DFT results

crystal; symmetry; system; experimental value; functional; result
rhombohedral RbCo₂O₃(TeO₃); #146; -; -; r²SCAN+rVV10; theoretical band gap 0.69 eV
tetragonal Ru₂GeSi; #123; aluminum replacing germanium, substitution level 1/8; -; r2SCAN; DOS near EF (about ±0.4 eV) 0.162 states/eV per atom
MgIn2Se4; P-1; gap: HSE06, wavelength: 1550, thickness: 500; -; an independent-particle absorption spectrum (r²SCAN, shifted to HSE06's gap); "theoretical offset of the absorption edge above Eg 0.22 eV; n at 1550 nm 2.51; 1550 nm birefringence 0.069"
zinc-blende CdTe; F-43m; +3% biaxial strain in the (001) plane; "unstrained CdTe (F-43m): thermal conductivity 7.5 W/(m K) (300 K); unstrained CdTe (sphalerite, F-43m): thermal conductivity 5.85 W/(m K) (300 K)"; PBEsol; "lowest Γ-point phonon frequency excluding acoustic modes (imaginary reported as negative) 133.6 cm-1; average κL at 300 K 6.061 W/(m·K); lattice thermal conductivity κ⊥ (normal to c) at 300 K 6.247 W/(m·K); average lattice thermal conductivity of the isotopically pure crystal at 300 K 6.185 W/(m·K)"
tetragonal BaPd₂As₄; #139; -; -; PBEsol with the coupling to phonons; Sommerfeld coefficient 8.24 mJ/(mol K²)
tetragonal RbTiO₂F; #123; -; -; r²SCAN+rVV10; "volumetric mass density 4.84 g/cm^3; formation energy ΔEcp relative to the most competing phases 154 meV atom⁻¹; cohesive energy 5.53 eV atom⁻¹"
tetragonal ThMnAsN; #129; -; -; r2SCAN; formation energy from the elements -1.44 eV atom⁻¹
triclinic RbBa₂Nb₃O₁₀; #1; -; -; PBEsol; total magnetic moment per atom 0.00 μ_B/atom
orthorhombic Mg₂TaSb₃O₁₂; #35; -; -; MACE-MPA-0 (machine-learned potential); lowest Γ-point phonon frequency excluding acoustic modes (imaginary reported as negative) 87.17 cm-1
tetragonal Li₂HgBr₄; #121; -; -; PBEsol; total magnetic moment per atom 0.00 μ_B/atom
tetragonal KCaBi; #129; gap: HSE06, wavelength: 589, thickness: 500; -; r²SCAN+rVV10; theoretical Kane energy EP of the lowest direct interband transition 5.28 eV
rhombohedral uranium nitride chloride; #166; -; UNCl (P4/nmm): volume 17.97 Å³/atom (diffraction); r²SCAN+rVV10; V/N 19.9 Å³/atom